Computed values

- KBiGeS4 (P2_1/c): r2SCAN+rVV10 energy separation between the two highest valence bands 0.00 eV
- C-type iron(III) metaphosphate: r2SCAN+U and HSE06 wavenumber of the highest-lying longitudinal polar phonon 1329 1/cm
- BiPS4 (Ibca), Zr on Bi's site, site 8e at 0 0.25 0.11, in the growth that favours it most: r2SCAN+rVV10 with HSE06 band edges (remark: further charges may be stable) E_f(q = +1, E_F = E_VBM) -0.92 eV
- Hf2Ni (I4/mcm): r2SCAN intraband plasma frequency Ω_p 2.0 eV, root-mean-square Fermi velocity 0.24 ×10⁶ m/s, ω_log 8.9 meV, ħω̄_2 12 meV, product λ⟨ω²⟩ of electron-phonon coupling strength and mean-square phonon energy 54 meV², λ-weighted median phonon energy 10 meV
- SrIrGe3 (I4mm): r2SCAN electrical resistivity at 300 K 28.0 uOhm cm
- ordered HgSe0.25S0.75 (Pmn2_1), v_Se center, in the growth limit that most favours this defect: r2SCAN+rVV10 with HSE06 band edges (remark: further charges may be stable) E_f(q = +2, E_F = E_VBM) -0.24 eV, E_f(q = +1, E_F = E_VBM) 0.06 eV, E_f(q = 0, E_F = E_VBM) 0.36 eV
- Mg3Ir3Ga2 (Immm): r2SCAN Fermi-level DOS including spin-orbit effects 0.31 per eV per atom
- Hf2Zr3Se7Te3 (Cm), sheet, 2 layers: HSE06+D3(BJ) computed minimum direct band gap 0.409 eV
- cubic ZrRh3(111) grown on triclinic Mg2V2O7(001): r2SCAN+rVV10 minimum atom–atom distance between film and substrate 2.08 angstrom, interface dipole Δ 0.05 eV
- NiTcI6 (P-31m): r2SCAN+U+rVV10 shifted to the HSE06 gap computed absorption onset relative to the band gap 0.28 eV, direct absorption onset at α = 10 μm⁻¹ 2.02 eV, 589 nm absorption coefficient due to k-conserving transitions 21 per μm, ideal PCE at 0.5 μm absorber thickness (direct transitions only) 21.7 %
- Ba3CaRu2O9 (10-10) surface (P6_3/mmc), top layer half a layer of Ba2Ca2, then O, from the bulk band edges: HSE06 surface EA 1.26 eV
- LaAu7Zn5 (Imm2): r2SCAN formation energy from the elements -0.40 eV per atom
- ScPdAg (Cmcm), +3% shear, axes [010] and [100]: PET-MAD-S 1.6 (machine-learned potential) (remark: without LO-TO splitting) maximum zone-center phonon frequency (no LO-TO splitting) 224 1/cm
- BaSr2Au (Cmcm): r2SCAN+rVV10 interlayer distance in the bulk crystal 7.33 angstrom, minimum interlayer atom–atom distance 4.47 angstrom
- Sc2Zr3C4 (C2/m): r2SCAN (remark: the magnetic order is undecided) maximum on-site magnetic moment 0.04 Bohr magnetons, μ_0M_s 0.04 T, magnitude of the spin polarization at the Fermi level 40 %
- Mo2FeB2 (Immm): r2SCAN average on-site plus induced spin moment μ_s per Fe 1.71 Bohr magnetons
- ye'elimite (calcium sulfoaluminate) (I-43m): r2SCAN mean atomic volume 13.9 Å³ per atom; vs expt.: Ca4Al6O12(SO4) (I23): volume = 14.37 Å³/atom (diffraction)
- Zr2RhAl (Amm2): r2SCAN σ_abs/V for a small spherical nanoparticle in water at λ = 400–700 nm 15 μm²/μm³, σ_abs/V for a small spherical nanoparticle in water at λ = 700–1350 nm 4.2 μm²/μm³
- AgFeOSe (P4/nmm): r2SCAN d ln M/d ln V 0.14, hydrostatic bulk modulus 76.3 GPa
- ScHf2Zr5 (I4/mmm): r2SCAN Fermi-level DOS including spin-orbit effects 1.44 per eV per atom, E_coh with spin-orbit coupling 5.42 eV per atom
- Ni3Pt5 (P4/mmm): r2SCAN computed band gap in the presence of spin-orbit coupling 0.00 eV
- Ca2Pt7AlAs3 (I-4m2): r2SCAN resistivity–mean free path product along the worst axis 99.0 ×10⁻¹⁶ Ω m²
- LaHfNO2 (Pmma), P = 7.5 GPa: r2SCAN computed minimum direct band gap 1.712 eV; vs expt.: LaHfNO2 (Pnma) at ambient pressure: band gap = 3.35 eV
- YPd2Zn2 (I4/mmm): r2SCAN mean Bader atomic volume of yttrium 15.7 Å³, mean Bader atomic volume of palladium 22.8 Å³, mean Bader atomic volume of zinc 14.5 Å³